First-principles data

- Ba₂ZnBi₂(010) on hexagonal CdSe(11-20): r2SCAN+rVV10 work of separation 0.78 J/m², shortest distance across 3.01 Å, interface dipole -2.29 eV
- Ho4NiGa12 (space group Im-3m): DFT (r2SCAN) (remark: metallic, and in good metals electrons carry most of the heat) bulk over shear modulus 1.45, longitudinal sound speed 4.46 km/s, transverse sound speed 2.67 km/s, mean sound speed 2.96 km/s, Debye temperature 337 K, minimum lattice thermal conductivity 0.80 W/(m K)
- Cu3Ag2Au3 (space group Immm): DFT (r2SCAN) resistivity times mean free path along worst axis 10.4 ×10⁻¹⁶ Ω m²
- MnPd5As (space group P4/mmm): DFT (r2SCAN) log moment slope with log volume 0.19, hydrostatic bulk modulus 159 GPa
- KGdO₂ (space group R-3m): DFT (r2SCAN) Curie Weiss temperature -25 K
- Ta₂WSeS₅ (space group Cm): r2SCAN+rVV10 mean Bader charge (Ta) 1.82 e, mean Bader charge (W) 1.40 e, mean Bader charge (Se) -0.67 e, mean Bader charge (S) -0.88 e
- Sc₂PdGe₂ (space group P4/mbm): DFT (r2SCAN) interband ε2 (0.5 eV) 42, interband ε2 (0.75 eV) 25, interband ε2 (1 eV) 23, interband ε2 (1.25 eV) 19, interband ε2 (1.5 eV) 21, interband ε2 (2 eV) 17
- Cr₃O(PO₄)₃ (space group P2₁/m): hybrid DFT (HSE06) calculated band gap 0.00 eV
- TiV₂Ta₃Ge₃ (space group Amm2), [001], [100] shear strain component = +4.5%: DFT (r2SCAN) density of states within about 0.2 eV of the Fermi level 0.498 states/eV per atom, spin polarisation near the Fermi level 45.39 %, largest spin moment on one atom 1.328 μB
- HfNb₅C₃N₃ (space group P3m1): HSE03+SOC density of states within about 0.4 eV of the Fermi level 0.267 states/eV per atom
- Rb₂WSiN₄ (space group F-43m): DFT (r2SCAN) net moment 0.00 μB per atom
- KPb2Br5 (space group I4/mcm), (101) surface, ending in half a plane of Br over Br and Pb: r2SCAN+rVV10 outer atoms move out from slab middle (Br) 0.06 Å
- CaAl9TiO15(BO3) (space group P63/m): DFT (r2SCAN) shear modulus 130 GPa, Young's modulus 326 GPa
- alpha-GaN, Be–vacancy defect pair (Be_Ga–V_Ga): hybrid DFT (HSE06) (remark: Be_Ga–v_Ga(+2) can rearrange into a lower defect; the host may rearrange around Be_Ga–v_Ga(+2); Be_Ga–v_Ga can rearrange into a lower defect) net spin moment (charge +2) 2 μB
- K₂OsO₄ (space group C2/m): DFT (r2SCAN) electron density of states mass 15 m_e, effective density of conduction states at 300 K 1.4e+21 per cm³, distance to the next conduction band of its spin 0.03 eV, hole mass 22 m_e, hole density of states mass 13 m_e, effective density of valence states at 300 K 1.2e+21 per cm³
- La₂Mg₆SiGe (space group Amm2): SG4 (remark: doubtful: it includes the strain energy of another functional's geometry) energy of formation -0.33 eV per atom
- CrPt₃ (space group P6₃/mmc), moments aligned in the same direction: AM05 largest spin moment on one atom 2.282 μB [lab value: CrPt3 (Pm-3m): ordered moment 2.88 μB (for Cr, polarized neutron diffraction)]
- MnPd4 (space group P-1), +0.5% uniaxial strain along [010]: DFT (r2SCAN) longest distance from Pd to its first shell of neighbours 2.784 Å, mean transverse strain -0.173 %
- TiAuTl₂ (space group P4/mmm): MACE-MPA-0 (machine-learned potential) energy of formation 0.08 eV per atom
- YZrAu₄Zn₂ (space group P4/mmm): DFT (r2SCAN) permittivity at 633 nm (ε1) -3.8, permittivity at 633 nm (ε2) 13
- Ru2HfSi (space group Fm-3m): DFT (r2SCAN) static permittivity 53.6
- Mg₂Ni (space group I4/mcm): DFT (r2SCAN) field gradient Vzz (Mg) -2.03 ×10²¹ V/m², field gradient's asymmetry (Mg) 0.65, quadrupole coupling size (Mg) 9.78 MHz, highest NQR line (Mg) 2.74 MHz, field gradient Vzz (Ni) -5.28 ×10²¹ V/m², field gradient's asymmetry (Ni) 0.00
- Ti₄GaAs (space group P4/mcc): DFT (r2SCAN) field gradient Vzz (Ti) 1.31 ×10²¹ V/m², field gradient's asymmetry (Ti) 0.03, quadrupole coupling size (Ti) 7.84 MHz, highest NQR line (Ti) 1.68 MHz, field gradient Vzz (Ga) 5.63 ×10²¹ V/m², field gradient's asymmetry (Ga) 0.00
- CaZn₂As₂ (space group P-3m1): RS-DDH calculated smallest direct gap 0.975 eV
- Sr₃AuN (space group Pm-3m): DFT (r2SCAN) volume 27.5 Å³ per atom
- CsPuSnTe₃ (space group P2₁/m): r2SCAN+rVV10 volume 41.3 Å³ per atom
- Ti5Nb (space group Cmmm): DFT (r2SCAN) nearest neighbours (Ti–Nb) 2.79 Å, nearest neighbours (Ti–Ti) 2.85 Å
- MgZrN₂ (space group I4₁/amd), missing Mg atom: r2SCAN with HSE06 band edges zero phonon line (hole capture at charge +3) 0.83 eV, classical barrier to nonradiative capture (hole capture at charge +3) 0.00 eV
- MoRuCo (space group P6₃/mmc): PBEsol+DMFT largest lasting moment of a d shell in the paramagnet 0.147 μB, largest instantaneous moment of a d shell 1.774 μB, mass enhancement of the quasiparticles 1.257
- Ba2Mg3Zn6 (space group Cmmm): DFT (r2SCAN) mean Bader charge (Ba) 1.26 e, mean Bader charge (Mg) 1.15 e, mean Bader charge (Zn) -0.99 e
- NaGeP (space group P3m1): DFT-PBEsol elastic constant C13 15.62 GPa, elastic constant C33 60.92 GPa, elastic constant C44 15.08 GPa, Poisson's ratio (Hill average) 0.239, longitudinal speed of sound in a polycrystal 4.849 km/s, transverse speed of sound in a polycrystal 2.840 km/s
- ScHfFeCo (space group P4mm): DFT (r2SCAN) site moments (Sc) -0.06 μB, site moments (Hf) -0.04 μB, site moments (Fe) -0.60 μB, site moments (Co) 1.12 μB